Computed values

DFT (r2SCAN) run on rhombohedral MnCo [R-3m, #166] finished: V/N = 12.7 Å^3/atom
DFT (r2SCAN) run on IrGa2O6 [Pnnm], -2% uniaxial strain along [100] finished: V/N = 10.7 Å^3/atom
WC run on monoclinic In3GaP2Sb2 [Cm, #8] finished: V/N = 28.7 Å^3/atom
DFT (r2SCAN) run on ZrOs [Pm-3m] finished: V/N = 17.5 Å^3/atom; vs lab value: volume = 17.37 Å³/atom (diffraction)
DFT (r2SCAN) run on Ti6MnGe [Cmc21] finished: V/N = 16.6 Å^3/atom
DFT (r2SCAN) run on cubic Mo2Ru [Fd-3m, #227] finished: V/N = 15.5 Å^3/atom
DFT (PBEsol) run on monoclinic In2VF6 [C2/m, #12] finished: V/N = 16.2 Å^3/atom
vdW-DF3-opt2 run on CdO [Fm-3m], -2% biaxial strain in the (001) plane finished: V/N = 13.0 Å^3/atom; vs lab value: unstrained CdO (Fm-3m): volume = 12.95 Å³/atom (diffraction)
DFT (r2SCAN) run on tetragonal SrAuZnGe2 [I-4m2, #119] finished: V/N = 20.7 Å^3/atom
DFT (r2SCAN) run on monoclinic SrBiCuS3 [P2_1/m, #11] finished: V/N = 23.7 Å^3/atom
DFT (r2SCAN) run on tetragonal CaRhGaGe2 [I-4m2, #119] finished: V/N = 18.2 Å^3/atom
DFT (PBEsol) run on rhombohedral Ti2Ta5 [R-3m, #166], -1% uniaxial strain along [11-20] finished: V/N = 17.2 Å^3/atom
OFR2 run on MnRhCoAl [F-43m] finished: V/N = 12.3 Å^3/atom
r2SCAN-L run on InGaN2 [P3m1], -2% uniaxial strain along [0001] finished: V/N = 13.5 Å^3/atom
r2SCAN+SOC run on monoclinic Ti2NbC2 [C2/c, #15] finished: V/N = 12.5 Å^3/atom
DFT (r2SCAN) run on orthorhombic PrAuAl [Pnma, #62] finished: V/N = 22.6 Å^3/atom
DFT (r2SCAN) run on tetragonal Rb2TiCl4Br2 [I4/mmm, #139], +0.8% biaxial strain in the (001) plane finished: V/N = 29.8 Å^3/atom
DFT (r2SCAN) run on hexagonal YV6Sn2Ge4 [P6/mmm, #191] finished: V/N = 16.5 Å^3/atom
DFT (PBEsol) run on Cd3ZnS4 [P-43m] finished: V/N = 23.2 Å^3/atom
SevenNet-l3i5 (machine-learned potential) run on B1 InN, +3% uniaxial strain along [110] finished: V/N = 13.3 Å^3/atom; vs lab value: unstrained InN (P63mc): volume = 15.39 Å³/atom (diffraction)
DFT (r2SCAN) run on orthorhombic CaNi5Sb3 [Cmcm, #63] finished: V/N = 17.3 Å^3/atom
r2SCAN+U run on monoclinic Sr2VO(PO4)2 [Cc, #9] finished: V/N = 12.1 Å^3/atom
DFT (r2SCAN) run on Rh4Pd6ZnSi5 [Pm] finished: V/N = 13.9 Å^3/atom
DFT (PBEsol) run on chalcopyrite GaAlAs2 finished: V/N = 22.8 Å^3/atom